Calculated properties

When Al(111) [Fm-3m] on a La(0001) [P63/mmc] substrate is calculated with r²SCAN+rVV10, the ideal work of separation (W_sep) is 2.03 J/m², the shortest distance across the interface is 2.93 Å and the ΔΦ (film relative to the substrate) is 0.753 eV.

When a lithium-for-strontium substitution (Li_Sr) in monoclinic Sr2In2O5 (C2/m, monoclinic) is calculated with DD-RSH-CAM (remark: further charges may be stable), the (0/-1) charge transition level above the VBM is 1.77 eV and the (0/-1) charge transition level below the CBM is 2.41 eV.

We ran r²SCAN on ZnGa2SeS3 (P1) and found that its bulk modulus B_0 is 50 GPa.

When monoclinic LiYI4 (P2/m, monoclinic) is calculated with r²SCAN+rVV10, the energy of exfoliation is 11.3 meV/Å², the energy cost per atom of exfoliating a layer is 60 meV/atom and the exfoliation energy for a more favorable stacking order is 12.0 meV/Å².

We ran rev-vdW-DF2 on orthorhombic Ba3AuGa (Fmmm, orthorhombic) and found that its DOS near E_F (about ±0.4 eV) is 0.840 states/eV per atom.

We ran HSE06 + SOC on free carriers (electrons) in calcite-type gallium borate (R-3c, rhombohedral) and found that its maximum power factor divided by relaxation time at 300 K is 3.9 ×10¹⁰ W/(m K² s), its maximum power factor divided by relaxation time at 600 K is 11 ×10¹⁰ W/(m K² s) and its maximum power factor divided by relaxation time at 900 K is 20 ×10¹⁰ W/(m K² s).

When tetragonal LiInF2 (I4/mcm, tetragonal) is calculated with r²SCAN+rVV10, the average volume per atom is 14.1 Å3/atom.

We ran r²SCAN on tetragonal Ca2RhCuN (P4/mmm, tetragonal) and found that its Rh 4d PDOS per atom integrated over occupied states is 8.1, its occupied Rh 4d band center relative to the Fermi level is -2.77 eV, its Cu 3d PDOS per atom integrated over occupied states is 9.9, its occupied Cu 3d band center relative to the Fermi level is -2.50 eV, its N 2p PDOS per atom integrated over occupied states is 4.4 and its occupied N 2p band center relative to the Fermi level is -4.52 eV.

We ran r²SCAN on TiRhCuZn (I-4m2) and found that its PDOS(E_F) of titanium 3d orbitals per eV per atom of Ti is 0.57, its PDOS(E_F) of rhodium 4d orbitals per eV per atom of Rh is 0.17, its PDOS(E_F) of copper 3d orbitals per eV per atom of Cu is 0.11 and its PDOS(E_F) of zinc 3d orbitals per eV per atom of Zn is 0.007.

When orthorhombic Mg2MnSe3 (Imm2, orthorhombic) is calculated with r²SCAN+rVV10, the magnetization M is 0.00 μB/atom.

When CaCoGe2O6 (C2/c) is calculated with r²SCAN+U, the max. atomic moment is 2.62 Bohr magnetons, the μ_0M_s is 0.00 T and the energetic preference for ferromagnetism over the lowest-lying alternative ordering is -3 meV per magnetic atom. Measurements on CaCoGe2O6 (C2/c) find an ordered moment of 3.28 μB (for Co, 1.4 K, neutron powder diffraction).

When orthorhombic BaAuGe2 (Cmcm, orthorhombic) is calculated with r²SCAN, the ε″ (interband, 0.5 eV) is 43, the ε″ (interband, 0.75 eV) is 43, the ε″ (interband, 1 eV) is 25, the ε″ (interband, 1.25 eV) is 16, the ε″ (interband, 1.5 eV) is 16 and the ε″ (interband, 2 eV) is 13.

We ran revTPSS on a neutral N interstitial in Ba2Rh5Ge4 (Fmmm) (33-atom cell) and found that its DOS near E_F (about ±0.4 eV) is 0.395 states/eV per atom.

When monoclinic Ca2MgMnSe4 (P2/m, monoclinic) is calculated with r²SCAN and PBEsol+U, the max. polar LO freq. is 285 cm⁻¹.

When trigonal La3MnGa5O14 (10-10) (P321, trigonal) (O-terminated, with La beneath) is calculated with r²SCAN+U, the occupied surface-state energy relative to the VBM is 0.38 eV and the directionally averaged tensile surface stress is -0.5 N/m.

When tetragonal ordered In0.75Al0.25P (I-42m, tetragonal) is calculated with HSE, the computed band-gap energy is 2.05 eV. In the lab, In0.75Al0.25P (alloy, P63mc) shows a band gap of 2.05 eV (nanostructure, 300 K, cathodoluminescence).